crystal  symmetry  system  theory  remark  result  measured
H8 N8 Na1 O12 Rh1  Fm-3  -  r²SCAN  -  average Bader volume per Na atom 9.6 Å3; average Bader volume per Rh atom 12.4 Å3; average Bader volume per N atom 8.7 Å3; average Bader volume per H atom 2.6 Å3; average Bader volume per O atom 14.8 Å3  -
C5H6O3  P212121  -  r²SCAN+rVV10  -  hole eff. mass (a direction) 6.8 mₑ; effective mass of holes in the c direction 44 mₑ  -
C1 Li1 N1 O1  Cmcm  -  mTASK  -  calculated direct band gap 8.477 eV  -
omega-Hf (10-11)  -  -  r²SCAN  -  surface formation energy 2.0 J/m²  -
Br1 Cu1 H6 N2  C2/c  holes  r²SCAN+SOC  -  thermoelectric power at 900 K and a carrier density of 1e+18 cm⁻³ 724 uV/K; thermoelectric power at 900 K and a carrier density of 1e+19 cm⁻³ 526 uV/K; thermoelectric power at 900 K and a carrier density of 1e+20 cm⁻³ 328 uV/K; thermoelectric power at 900 K and a carrier density of 1e+21 cm⁻³ 132 uV/K  -
Ba1 O2 Y2  I4/mmm  -  BLYP  -  density of states within about 0.2 eV of the Fermi energy 0.614 states/eV per atom; arithmetic mean of the Voigt and Reuss shear moduli 18.53 GPa; Hill-averaged Young's modulus 47.43 GPa; second-order elastic constant C11 78.27 GPa; second-order elastic constant C12 15.47 GPa; second-order elastic constant C13 21.24 GPa  -
Ga4 Se7 Sn1  Pc  -  r²SCAN+rVV10  -  average volume per atom 26 Å³/atom  volume = 26.25 Å³/atom (293 K, diffraction)
As1 Ba4 Bi1 I2  P2/m  -  r²SCAN+rVV10  -  zz component of the Bi electric-field-gradient tensor in its principal axis system 11.5 ×10²¹ V/m²; bismuth electric field gradient (EFG) asymmetry parameter 0.35; magnitude of C_Q(Bi) 117 MHz; highest-frequency Bi NQR line 19.3 MHz; zz component of the As electric-field-gradient tensor in its principal axis system 3.00 ×10²¹ V/m²; arsenic electric field gradient (EFG) asymmetry parameter 0.48  -
Rh1 Sr2  Fm-3m  -  MS-B86bl  -  calculated band-gap energy 0.0 eV  -
Pb7 Se5 Te2  R-3m  -  PET-MAD-S 1.6 (machine-learned potential)  -  bulk modulus 44 GPa  -
Ta5Fe6Al  Immm  -  r²SCAN  -  mean atoms-in-molecules (AIM) charge on Ta 0.85 e; mean atoms-in-molecules (AIM) charge on Fe -0.93 e; mean atoms-in-molecules (AIM) charge on Al 1.32 e  -
Ag5 F1  Cm  -  r²SCAN  -  density of states at the Fermi energy 0.23 per eV per atom  -
Cl2 H2 I1  C2/c  -  r²SCAN+rVV10  -  ε_2^inter(0.5 eV) 0.11; ε_2^inter(0.75 eV) 0.02; ε_2^inter(1 eV) 0.01; ε_2^inter(1.25 eV) 0.00; ε_2^inter(1.5 eV) 0.03; ε_2^inter(2 eV) 0.04  -
Cd1 Mg1 Sb4  F222  -  r²SCAN+rVV10  -  density 5.60 g cm⁻³; decomposition energy (negative if stable) 30 meV/atom; E_coh 2.52 eV per atom  -
Ce1 Cs1 Mn1 O3  Cmcm  -  r²SCAN+U  -  shear modulus 16.5 GPa; Young's modulus 43.9 GPa; Poisson's ratio (μ) 0.33; density 5.11 g cm⁻³; bulk modulus 39.4 GPa; elastic anisotropy index Aᵁ 12  -
As1 In2 Sb1  P-4m2  -  r²SCAN+rVV10  -  percent a-axis strain at 1% volumetric strain 0.34; percent change in lattice parameter c per 1% change in volume 0.33  -
Ca2 P5 Th4  P-3m1  wavelength: 555, thickness: 200  PBEsol  -  smallest principal value of ħω_p 1.55 eV; plasma frequency anisotropy ω_p,mid/ω_p,max along the principal axes 1; optical transmission window width above the lowest-energy plasmon 0.00 eV; 555 nm reflectivity 28 %; plasmonic FOM (−Re ε/Im ε) at 555 nm 0.00; CIELAB L* 60  -
Ba1 Ge1  Cmcm  -  HSE06+SOC  -  intrinsic Seebeck coefficient along the a axis at room temperature -1 uV/K; intrinsic Seebeck coefficient along the a axis at 600 K -3 uV/K; intrinsic Seebeck coefficient along the a axis at 900 K -6 uV/K; intrinsic Seebeck coefficient along the b axis at room temperature -63 uV/K; intrinsic Seebeck coefficient along the b axis at 600 K -98 uV/K; intrinsic Seebeck coefficient along the b axis at 900 K -129 uV/K  -
C2 Mo3  R-3c  -  anisotropic Eliashberg theory in r²SCAN  -  T_c (anisotropic Eliashberg, r2SCAN) 25.5 K  C2 Mo3 (complex hexagonal, P63/mmc): superconducting temperature = 9 K (transition midpoint, quenched, sensitive to quench severity)
Ba1 Cr2 O8 Pd1  P-3  -  r²SCAN  -  convex hull distance ΔE_hull 40 meV/atom; E_coh 4.90 eV per atom; density 4.42 g cm⁻³  -
Ba3 Pd2 Sn7  Cmmm  -  r²SCAN  -  number of 5p electrons per tin atom in filled states 2.9; Sn 5p-band center vs. E_F (occupied states) -2.21 eV  -
Pbam Bi2Al4O9(010) on Pnma GeSe(001)  -  -  r²SCAN+rVV10 with HSE06 band edges  -  ΔE_v (film relative to the substrate) -2.76 eV; ΔE_c (film relative to the substrate) -0.23 eV  -
Ca1 In2 (10-10)  P63/mmc  terminated by half a plane of Ca, with In beneath  r²SCAN  -  E_vac − E_F 3.3 eV  -
Al4V2O9  P-3c1  -  HSE06  -  maximum absolute local magnetic moment on V (atomic-sphere integration) 1.53 μ_B  -
Cr5 Ga1 Se8  F-43m  at 600 K  r²SCAN  -  frequency below which phonons contribute 50% of κ_L in 100 nm grains 54 cm^-1; frequency below which phonons contribute 90% of κ_L in 100 nm grains 120 cm^-1  -
Y4CuZn2Ga  R-3m  -  r²SCAN  -  σ_abs/V for a small spherical nanoparticle in water at λ = 400–700 nm 15 μm²/μm³; σ_abs/V for a small spherical nanoparticle in water at λ = 700–1350 nm 7.5 μm²/μm³  -
Ga1 O6 Sc1 Te1  P-31c  at 300 K  r²SCAN  -  lattice thermal conductivity 11 W/(m·K); lattice thermal conductivity κ_l in the absence of isotopic disorder 11 W/(m·K); lattice thermal conductivity at a grain size of 100 nm 6.7 W/(m·K); lattice thermal diffusivity (D_lat) 4.2 mm²/s; volumetric specific heat at constant volume 2.69 MJ/(m³ K); heat-capacity-weighted phonon–phonon linewidth in per cent of frequency 1.2  -
B4 Co2 W1  Immm  -  optB88-vdW  -  calculated band-gap energy 0.0 eV  -
Co2 Pt1  I4/mmm  -  r²SCAN  -  ε_2^inter(3 eV) 12; ε_2^inter(5 eV) 5.6  -
Ba2 Ge3 Pt4 Sb1  P-4m2  -  r²SCAN  -  average volume per atom 22 Å³/atom  -
Cd4 Hg1 Te5  R3m  -  Stillinger-Weber (force field)  without LO-TO splitting  highest optical phonon frequency at Γ 203 cm^-1  -
Ca1 Mg3 Pd4  P4/mmm  -  r²SCAN  -  bulk resistivity times mean free path along the axis where the product is largest 27.5 ×10⁻¹⁶ Ω m²  -